Computed values

BaMg3(CO3)4 [R32], at 600 K | r2SCAN meta-GGA | phonon thermal conductivity: 1.5 W/m-K | isotope-pure lattice thermal conductivity (LTC): 1.6 W/m-K | κ_lat (grain size 100 nm): 1.5 W/m-K | thermal diffusivity α (lattice only): 0.49 mm²/s | volumetric heat capacity at constant volume: 3.13 MJ/(m³ K) | heat-capacity-weighted relative anharmonic linewidth (% of phonon frequency): 5.8
CaPtIrO6 [P-31c], absolute temperature 600 K | r2SCAN meta-GGA | lattice thermal conductivity along the a axis: 7.7 W/m-K | lattice thermal conductivity along [010]: 7.7 W/m-K | LTC along the c-axis: 2.2 W/m-K
LaGeS3 [P21/c], absolute temperature 600 K | r2SCAN meta-GGA | lattice thermal conductivity along the a axis: 0.73 W/m-K | lattice thermal conductivity along [010]: 0.91 W/m-K | LTC along the c-axis: 0.75 W/m-K
Hf2MoO6 [P-1], absolute temperature 600 K | r²SCAN+U | phonon thermal conductivity: 8.9 W/m-K | isotope-pure lattice thermal conductivity (LTC): 9.0 W/m-K | κ_lat (grain size 100 nm): 6.2 W/m-K | thermal diffusivity α (lattice only): 2.6 mm²/s | volumetric heat capacity at constant volume: 3.42 MJ/(m³ K) | heat-capacity-weighted relative anharmonic linewidth (% of phonon frequency): 2.9
K2ZnTe2 [Ibam], absolute temperature 300 K | r²SCAN+rVV10 | phonon thermal conductivity: 1.1 W/m-K | isotope-pure lattice thermal conductivity (LTC): 1.1 W/m-K | κ_lat (grain size 100 nm): 0.83 W/m-K | thermal diffusivity α (lattice only): 0.95 mm²/s | volumetric heat capacity at constant volume: 1.17 MJ/(m³ K) | heat-capacity-weighted relative anharmonic linewidth (% of phonon frequency): 3.2
PbBi4Te7 [P-3m1], absolute temperature 300 K | r²SCAN+rVV10 | phonon thermal conductivity: 1.2 W/m-K | isotope-pure lattice thermal conductivity (LTC): 1.2 W/m-K | κ_lat (grain size 100 nm): 0.94 W/m-K | thermal diffusivity α (lattice only): 1.0 mm²/s | volumetric heat capacity at constant volume: 1.17 MJ/(m³ K) | heat-capacity-weighted relative anharmonic linewidth (% of phonon frequency): 2.3; vs measured: thermal conductivity 0.52 W/(m K) (along c, 295 K, less the electrons' part, phonon part of the measured thermal conductivity)
ZrTe5 [Cmcm], at 300 K | r²SCAN+rVV10 | phonon thermal conductivity: 2.1 W/m-K | isotope-pure lattice thermal conductivity (LTC): 2.1 W/m-K | κ_lat (grain size 100 nm): 1.6 W/m-K | thermal diffusivity α (lattice only): 1.8 mm²/s | volumetric heat capacity at constant volume: 1.19 MJ/(m³ K) | heat-capacity-weighted relative anharmonic linewidth (% of phonon frequency): 2.1; vs measured: thermal conductivity 2.2 W/(m K) (polycrystal, 295 K, PPMS)
Ca2Zr3O8 [C2/m], at 600 K | r2SCAN meta-GGA | lattice thermal conductivity along the a axis: 2.5 W/m-K | lattice thermal conductivity along [010]: 3.5 W/m-K | LTC along the c-axis: 3.8 W/m-K
Sr2Cu3O5 [Cmmm], absolute temperature 600 K | r2SCAN meta-GGA | lattice thermal conductivity along the a axis: 5.0 W/m-K | lattice thermal conductivity along [010]: 3.5 W/m-K | LTC along the c-axis: 2.0 W/m-K
GdGaO3 [Pnma], at 300 K | r2SCAN meta-GGA | phonon thermal conductivity: 6.9 W/m-K | isotope-pure lattice thermal conductivity (LTC): 6.9 W/m-K | κ_lat (grain size 100 nm): 4.4 W/m-K | thermal diffusivity α (lattice only): 2.3 mm²/s | volumetric heat capacity at constant volume: 2.93 MJ/(m³ K) | heat-capacity-weighted relative anharmonic linewidth (% of phonon frequency): 2.3
barytocalcite barium calcium carbonate, absolute temperature 300 K | r2SCAN meta-GGA | LTC along the c-axis: 1.1 W/m-K
manganese thiochromite [C2/m], absolute temperature 600 K | r2SCAN meta-GGA | phonon thermal conductivity: 2.8 W/m-K | isotope-pure lattice thermal conductivity (LTC): 2.8 W/m-K | κ_lat (grain size 100 nm): 2.3 W/m-K | thermal diffusivity α (lattice only): 1.2 mm²/s | volumetric heat capacity at constant volume: 2.31 MJ/(m³ K) | heat-capacity-weighted relative anharmonic linewidth (% of phonon frequency): 3.5
Na3BiMg2O6 [C2/m], absolute temperature 600 K | r2SCAN meta-GGA | phonon thermal conductivity: 3.0 W/m-K | isotope-pure lattice thermal conductivity (LTC): 3.0 W/m-K | κ_lat (grain size 100 nm): 2.5 W/m-K | thermal diffusivity α (lattice only): 0.87 mm²/s | volumetric heat capacity at constant volume: 3.40 MJ/(m³ K) | heat-capacity-weighted relative anharmonic linewidth (% of phonon frequency): 3.9
CaMg2Sb2 [P-3m1], absolute temperature 600 K | r²SCAN+rVV10 | lattice thermal conductivity along the a axis: 2.8 W/m-K | lattice thermal conductivity along [010]: 2.8 W/m-K | LTC along the c-axis: 2.6 W/m-K
Na4CdP2 [R-3m], absolute temperature 300 K | r²SCAN+rVV10 | lattice thermal conductivity along the a axis: 2.6 W/m-K | lattice thermal conductivity along [010]: 2.6 W/m-K | LTC along the c-axis: 2.3 W/m-K
21R-SiC [R3m], at 300 K | r2SCAN meta-GGA | phonon thermal conductivity: 370 W/m-K | isotope-pure lattice thermal conductivity (LTC): 410 W/m-K | κ_lat (grain size 100 nm): 87 W/m-K | thermal diffusivity α (lattice only): 170 mm²/s | volumetric heat capacity at constant volume: 2.15 MJ/(m³ K) | heat-capacity-weighted relative anharmonic linewidth (% of phonon frequency): 0.13; vs measured: SiC (phase not stated): thermal conductivity 4.9 W/(cm K), or 490 W/(m K) (substrate)
Tb2Ti2O5S2 [I4/mmm], absolute temperature 300 K | r2SCAN meta-GGA | phonon thermal conductivity: 6.9 W/m-K | isotope-pure lattice thermal conductivity (LTC): 6.9 W/m-K | κ_lat (grain size 100 nm): 4.6 W/m-K | thermal diffusivity α (lattice only): 3.1 mm²/s | volumetric heat capacity at constant volume: 2.26 MJ/(m³ K) | heat-capacity-weighted relative anharmonic linewidth (% of phonon frequency): 2.9
ordered BeTe0.5Se0.5 [I-42d], absolute temperature 600 K | r2SCAN meta-GGA | phonon thermal conductivity: 20 W/m-K | isotope-pure lattice thermal conductivity (LTC): 24 W/m-K | κ_lat (grain size 100 nm): 10 W/m-K | thermal diffusivity α (lattice only): 10 mm²/s | volumetric heat capacity at constant volume: 1.98 MJ/(m³ K) | heat-capacity-weighted relative anharmonic linewidth (% of phonon frequency): 0.90
YAuSnS3 [Pnma], at 300 K | r2SCAN meta-GGA | lattice thermal conductivity along the a axis: 0.94 W/m-K | lattice thermal conductivity along [010]: 1.8 W/m-K | LTC along the c-axis: 1.0 W/m-K
InGeF7 [P21], absolute temperature 600 K | r2SCAN meta-GGA | lattice thermal conductivity along the a axis: 1.3 W/m-K | lattice thermal conductivity along [010]: 1.8 W/m-K | LTC along the c-axis: 1.2 W/m-K
GeVO4 [I41md], absolute temperature 300 K | r²SCAN+U | phonon thermal conductivity: 19 W/m-K | isotope-pure lattice thermal conductivity (LTC): 19 W/m-K | κ_lat (grain size 100 nm): 11 W/m-K | thermal diffusivity α (lattice only): 6.2 mm²/s | volumetric heat capacity at constant volume: 3.05 MJ/(m³ K) | heat-capacity-weighted relative anharmonic linewidth (% of phonon frequency): 1.5
CaScS2F [P4/nmm], absolute temperature 300 K | r2SCAN meta-GGA | phonon thermal conductivity: 6.8 W/m-K | isotope-pure lattice thermal conductivity (LTC): 6.9 W/m-K | κ_lat (grain size 100 nm): 5.2 W/m-K | thermal diffusivity α (lattice only): 3.4 mm²/s | volumetric heat capacity at constant volume: 2.00 MJ/(m³ K) | heat-capacity-weighted relative anharmonic linewidth (% of phonon frequency): 1.8
Ba2CoSbO6 [I4/mmm], at 300 K | r²SCAN+U | lattice thermal conductivity along the a axis: 4.3 W/m-K | lattice thermal conductivity along [010]: 4.3 W/m-K | LTC along the c-axis: 6.8 W/m-K
Cr3Ge [Pm-3n], absolute temperature 300 K | r2SCAN meta-GGA (remark: metallic, and in good metals electrons carry most of the heat; the lattice part leaves out scattering by electrons, so may be too high) | phonon thermal conductivity: 19 W/m-K | isotope-pure lattice thermal conductivity (LTC): 21 W/m-K | κ_lat (grain size 100 nm): 14 W/m-K | thermal diffusivity α (lattice only): 6.3 mm²/s | volumetric heat capacity at constant volume: 2.96 MJ/(m³ K) | heat-capacity-weighted relative anharmonic linewidth (% of phonon frequency): 0.33